Simulation summary

* Sc5PAs4 (space group Immm, #71): PET-MAD-S 1.6 (machine-learned potential) shear modulus (Hill average) 61.68 GPa, Young's modulus (Hill average) 151.2 GPa, Poisson's ratio (Hill average) 0.226, longitudinal speed of sound in a polycrystal 6.184 km/s, transverse speed of sound in a polycrystal 3.681 km/s, elastic Debye temperature 445.1 K
* TaNbNi (space group Cmmm, #65): MACE-MPA-0 (machine-learned potential) shear modulus (Hill average) 39.20 GPa, Young's modulus (Hill average) 110.2 GPa, highest zone-centre vibration of the computed cell 170.5 cm⁻¹, Poisson's ratio (Hill average) 0.405, longitudinal speed of sound in a polycrystal 4.580 km/s, transverse speed of sound in a polycrystal 1.830 km/s
* SrTiN2O8 (space group C2/c, #15): SevenNet-0+D3(BJ) (machine-learned potential) shear modulus (Hill average) 42.48 GPa, Young's modulus (Hill average) 107.9 GPa, Poisson's ratio (Hill average) 0.270, longitudinal speed of sound in a polycrystal 6.187 km/s, transverse speed of sound in a polycrystal 3.474 km/s, elastic Debye temperature 510.5 K
* In2Ga2Sb3As (space group C2, #5): DFT-PBEsol shear modulus (Hill average) 26.57 GPa, Young's modulus (Hill average) 67.71 GPa, highest zone-centre vibration of the computed cell 235.0 cm⁻¹, energy of mixing from InGaAs2 and InGaSb2 in the I-42d structure 10.67 meV/atom, Poisson's ratio (Hill average) 0.274, Vickers hardness (empirical estimate) 4.012 GPa
* Al5PAs3Sb (space group R3m): PET-OMat-S+D3(BJ) (machine-learned potential) shear modulus (Hill average) 36.89 GPa, Young's modulus (Hill average) 94.05 GPa, elastic constant C11 122.6 GPa, elastic constant C12 43.47 GPa, elastic constant C13 38.12 GPa, elastic constant C33 141.9 GPa
* Zr2CdZn6 (space group P6/mmm, #191): PET-OMAD-S (machine-learned potential) shear modulus (Hill average) 39.54 GPa, Young's modulus (Hill average) 103.2 GPa, elastic constant C11 164.3 GPa, elastic constant C12 63.13 GPa, elastic constant C13 71.66 GPa, elastic constant C33 89.69 GPa
* ZnAl2O4 (space group P-42m), on the lattice of CdAl2O4: MACE-MPA-0 (machine-learned potential) shear modulus (Hill average) 45.42 GPa, Young's modulus (Hill average) 112.5 GPa, elastic constant C11 115.3 GPa, elastic constant C12 80.75 GPa, elastic constant C13 31.60 GPa, elastic constant C33 130.2 GPa [measured: unstrained ZnAl2O4 (gahnite, Fd-3m): shear modulus = 95.1 GPa (Voigt-Reuss-Hill average, Brillouin scattering); unstrained ZnAl2O4 (spinel, Fd-3m): Young's modulus = 242 GPa (ceramic, fully dense)]
* chalcopyrite CuInS2: DFT-r2SCAN shear modulus (Hill average) 27.24 GPa, Young's modulus (Hill average) 72.80 GPa, elastic constant C11 95.12 GPa, elastic constant C12 63.39 GPa, elastic constant C13 63.51 GPa, elastic constant C33 95.38 GPa
* YPd4CuGa2 (space group P4/mmm, #123): PET-OMAD-S (machine-learned potential) shear modulus (Hill average) 20.07 GPa, Young's modulus (Hill average) 57.40 GPa, elastic constant C11 183.5 GPa, elastic constant C12 94.90 GPa, elastic constant C13 128.8 GPa, elastic constant C33 155.2 GPa
* Pb6Mg4Se4TeS5 (space group Pm, #6): PET-MAD-S 1.6 (machine-learned potential) shear modulus (Hill average) 25.26 GPa, Young's modulus (Hill average) 64.84 GPa, Poisson's ratio (Hill average) 0.283, longitudinal speed of sound in a polycrystal 3.609 km/s, transverse speed of sound in a polycrystal 1.985 km/s, elastic Debye temperature 224.7 K
* Sn3STe2 (space group C2/m, #12), fixed Ge3STe2 cell: PET-OMat-S (machine-learned potential) shear modulus (Hill average) 25.26 GPa, Young's modulus (Hill average) 67.86 GPa, Poisson's ratio (Hill average) 0.344, longitudinal speed of sound in a polycrystal 3.947 km/s, transverse speed of sound in a polycrystal 1.927 km/s, elastic Debye temperature 217.0 K
* In2Sc2AlN5 (space group R3m, #160): PET-OMat-S (machine-learned potential) shear modulus (Hill average) 111.9 GPa, Young's modulus (Hill average) 279.9 GPa, elastic constant C11 354.4 GPa, elastic constant C12 123.2 GPa, elastic constant C13 84.92 GPa, elastic constant C33 389.3 GPa
* MoWTi4Al6 (space group Cm, #8): PET-MAD-S 1.6 (machine-learned potential) (remark: doubtful: it relaxed to a cell whose proportions differ from the given one's by over 8%) shear modulus (Hill average) 62.50 GPa, Young's modulus (Hill average) 160.9 GPa, highest zone-centre vibration of the computed cell 372.9 cm⁻¹, energy of mixing from WTi2Al3 and MoTi2Al3 in the Amm2 structure -0.520 meV/atom, Poisson's ratio (Hill average) 0.287, longitudinal speed of sound in a polycrystal 6.131 km/s
* ScPtAgAl (space group F-43m, #216), fixed ScPtCuAl cell: MACE-MPA-0 (machine-learned potential) shear modulus (Hill average) 38.03 GPa, Young's modulus (Hill average) 106.8 GPa, elastic constant C11 204.6 GPa, elastic constant C12 177.9 GPa, elastic constant C44 74.02 GPa, Poisson's ratio (Hill average) 0.405
* RbNaIrF6 (space group P312): DFT-PBEsol shear modulus (Hill average) 8.71 GPa, Young's modulus (Hill average) 23.11 GPa, elastic constant C11 35.95 GPa, elastic constant C12 20.07 GPa, elastic constant C13 16.18 GPa, elastic constant C33 26.53 GPa
* CrMnRh4Al2 (space group P4/mmm, #123): DFT-PBEsol shear modulus (Hill average) 96.96 GPa, Young's modulus (Hill average) 253.0 GPa, elastic constant C11 368.1 GPa, elastic constant C12 102.3 GPa, elastic constant C13 178.0 GPa, elastic constant C33 292.3 GPa
* Ru3Co2Al5 (space group P2/m, #10): MACE-MPA-0 (machine-learned potential) shear modulus (Hill average) 118.1 GPa, Young's modulus (Hill average) 292.4 GPa, Poisson's ratio (Hill average) 0.238, longitudinal speed of sound in a polycrystal 6.927 km/s, transverse speed of sound in a polycrystal 4.061 km/s, elastic Debye temperature 571.6 K
* Zr2MoPd (space group P4/mmm, #123): MACE-MPA-0 (machine-learned potential) shear modulus (Hill average) 52.67 GPa, Young's modulus (Hill average) 141.4 GPa, elastic constant C11 250.2 GPa, elastic constant C12 100.2 GPa, elastic constant C13 105.1 GPa, elastic constant C33 229.8 GPa
* Ag2SiTe3 (space group Imm2, #44): PET-OMat-S (machine-learned potential) shear modulus (Hill average) 12.72 GPa, Young's modulus (Hill average) 34.42 GPa, Poisson's ratio (Hill average) 0.353, longitudinal speed of sound in a polycrystal 3.182 km/s, transverse speed of sound in a polycrystal 1.516 km/s, elastic Debye temperature 161.0 K
* Cd4S2SeTe (space group C2/m, #12): PET-OMat-S (machine-learned potential) shear modulus (Hill average) 25.64 GPa, Young's modulus (Hill average) 67.03 GPa, Poisson's ratio (Hill average) 0.307, longitudinal speed of sound in a polycrystal 3.813 km/s, transverse speed of sound in a polycrystal 2.012 km/s, elastic Debye temperature 233.4 K
* CaCoFeGe2 (space group I-4m2, #119): PET-OMat-S (machine-learned potential) shear modulus (Hill average) 53.40 GPa, Young's modulus (Hill average) 133.8 GPa, elastic constant C11 174.6 GPa, elastic constant C12 39.55 GPa, elastic constant C13 64.20 GPa, elastic constant C33 128.5 GPa
* MgTe (space group I4/m): DFT-PBEsol shear modulus (Hill average) 8.49 GPa, Young's modulus (Hill average) 23.42 GPa, elastic constant C11 46.23 GPa, elastic constant C12 24.86 GPa, elastic constant C13 16.78 GPa
* Ta3Au2 (space group I4/mmm): SevenNet-l3i5 (machine-learned potential) shear modulus (Hill average) 37.59 GPa, Young's modulus (Hill average) 105.5 GPa, elastic constant C11 222.5 GPa, elastic constant C12 178.5 GPa, elastic constant C13 160.1 GPa, elastic constant C33 207.5 GPa
* SrCu2GeS4 (space group I-42m): DFT-PBEsol shear modulus (Hill average) 18.77 GPa, Young's modulus (Hill average) 51.13 GPa, elastic constant C11 119.0 GPa, elastic constant C12 80.47 GPa, elastic constant C13 57.94 GPa
* Ni3InSn2 (space group P6/mmm, #191): MACE-MPA-0 (machine-learned potential) shear modulus (Hill average) 53.67 GPa, Young's modulus (Hill average) 137.1 GPa, elastic constant C11 169.1 GPa, elastic constant C12 71.98 GPa, elastic constant C13 57.37 GPa, elastic constant C33 213.5 GPa
* Hf2Ti2CN3 (space group P-3m1, #164): SevenNet-0 (machine-learned potential) shear modulus (Hill average) 115.7 GPa, Young's modulus (Hill average) 306.5 GPa, elastic constant C11 444.8 GPa, elastic constant C12 228.9 GPa, elastic constant C13 191.2 GPa, elastic constant C33 506.8 GPa
* GaBN2 (space group P-4m2, #115): DFT-r2SCAN shear modulus (Hill average) 185.1 GPa, Young's modulus (Hill average) 452.0 GPa, highest zone-centre vibration of the computed cell 944.4 cm⁻¹, Poisson's ratio (Hill average) 0.221, longitudinal speed of sound in a polycrystal 9.827 km/s, transverse speed of sound in a polycrystal 5.883 km/s
* Hg2Zn3Se4Te (space group R3m, #160): DFT-PBEsol shear modulus (Hill average) 18.52 GPa, Young's modulus (Hill average) 49.87 GPa, elastic constant C11 80.43 GPa, elastic constant C12 38.55 GPa, elastic constant C13 37.48 GPa, elastic constant C33 102.2 GPa
* half-Heusler TiNiSn (space group F-43m): DFT-PBEsol shear modulus (Hill average) 73.94 GPa, Young's modulus (Hill average) 188.2 GPa, elastic constant C11 244.2 GPa, elastic constant C12 85.17 GPa, elastic constant C44 70.43 GPa [measured: shear modulus = 67.5 GPa (half-Heusler, isotropic polycrystal, printed as c44, RUS), Young's modulus = 171.6 GPa]
* Mg5NiO6 (space group C2/m, #12): PET-OMat-S (machine-learned potential) shear modulus (Hill average) 110.5 GPa, Young's modulus (Hill average) 269.1 GPa, Poisson's ratio (Hill average) 0.218, longitudinal speed of sound in a polycrystal 8.758 km/s, transverse speed of sound in a polycrystal 5.262 km/s, elastic Debye temperature 815.9 K
* In3AlAsSb3 (space group Pm, #6): DFT-PBEsol shear modulus (Hill average) 22.71 GPa, Young's modulus (Hill average) 58.80 GPa, Poisson's ratio (Hill average) 0.294, Vickers hardness (empirical estimate) 3.430 GPa, longitudinal speed of sound in a polycrystal 3.818 km/s, transverse speed of sound in a polycrystal 2.061 km/s
* RbYSSe (space group R3m, #160): DFT-PBEsol shear modulus (Hill average) 26.42 GPa, Young's modulus (Hill average) 65.72 GPa, elastic constant C11 82.31 GPa, elastic constant C12 22.82 GPa, elastic constant C13 24.64 GPa